DFT results

formula & symmetry & system & measured & theory & result \\
\hline
Sr₂MgP₂ & Cmc2₁, No. 36 & - & - & r2SCAN+rVV10 and r2SCAN & mean longitudinal polar phonon 36 meV \\
LiFeN & Pnma, No. 62 & - & - & DFT-r2SCAN & nearest neighbours (Fe–N) 1.88 Å; nearest neighbours (Li–N) 2.05 Å \\
SrSnP & P4/nmm, No. 129 & - & - & r2SCAN+rVV10 & field gradient Vzz (Sr) 7.53 ×10²¹ V/m²; field gradient's asymmetry (Sr) 0.00; quadrupole coupling size (Sr) 55.5 MHz; highest NQR line (Sr) 9.25 MHz; field gradient Vzz (Sn) -19.6 ×10²¹ V/m²; field gradient's asymmetry (Sn) 0.00 \\
t-lithium manganese(III) oxide & - & - & LiMnO2 (Pmmn): ordered moment = 3.69 μB (for Mn, at 11 K, by neutron diffraction, on a powder) & DFT-HSE06 & largest atomic moment 3.27 μB; magnetisation 0.00 T; lead of parallel spins over the best other order -63 meV per magnetic atom \\
Nb₆GaSb & Pm3̄, No. 200 & - & - & DFT-r2SCAN & field gradient Vzz (Nb) 7.12 ×10²¹ V/m²; field gradient's asymmetry (Nb) 0.36; quadrupole coupling size (Nb) 55.1 MHz; highest NQR line (Nb) 9.08 MHz; field gradient Vzz (Ga) 0.00 ×10²¹ V/m²; field gradient Vzz (Sb) 0.00 ×10²¹ V/m² \\
KNa₂TlCl₄ & P2/m, No. 10 & - & - & r2SCAN+rVV10 shifted to the HSE06 gap & refractive index at 589 nm (along b) 1.77; refractive index at 589 nm (along a) 1.77; refractive index at 589 nm (perpendicular to the ab plane) 1.80 \\
CsNaMoO₄·2H₂O(001) surface & P2₁2₁2₁, No. 19 & top layer Na, then O & - & DFT-r2SCAN & outer atoms move out from slab middle (Na) -0.47 Å \\
LaGa2 & P6/mmm & (10-11) surface, ending in Ga over La & - & DFT-r2SCAN & work function 3.63 eV \\
InGeS₃ & P3̄1m, No. 162 & V_S center, in the growth regime where the defect forms most readily & - & r2SCAN+rVV10 with HSE06 band edges & formation energy with Fermi level in mid gap 1.00 eV \\
TlAc(BO₃)₂ & C2/c, No. 15 & - & - & DFT-r2SCAN & calculated least direct gap with spin-orbit coupling 1.87 eV \\
Ti₂GaC(0001) with a VB₂(101̄1) overlayer & - & - & - & r2SCAN+rVV10 & work of separation 4.79 J/m²; shortest distance across 2.17 Å; contact potential -0.112 eV \\
Na8As2Te & Immm & - & - & r2SCAN+rVV10 & electrons per atom (filled shells, Te 5p) 5.3; band centre from the valence band top (filled shells, Te 5p) -2.60 eV \\
RhTeCl & C2/m, No. 12 & - & band gap = 0.7 eV (295 K, transmission EELS excitation onset) & DFT (LDA) & calculated smallest direct gap 0.654 eV \\
uranyl chloride & Pnma, No. 62 & - & - & DFT-r2SCAN & bulk over shear modulus 1.63; longitudinal sound speed 3.10 km/s; transverse sound speed 1.80 km/s; mean sound speed 2.00 km/s; Debye temperature 214 K; minimum lattice thermal conductivity 0.48 W/(m K) \\
Pt₂CrAl & P4/mmm, No. 123 & - & - & r2SCAN + SOC & orbital moments (spins along c, Cr) 0.044 μB \\
La₆SeBr₈ & R3̄, No. 148 & - & - & r2SCAN+rVV10 & states at the Fermi level per eV per atom of its element (La 5d) 0.94; states at the Fermi level per eV per atom of its element (La 4f) 0.26; states at the Fermi level per eV per atom of its element (Se 4p) 0.044; states at the Fermi level per eV per atom of its element (Br 4p) 0.038 \\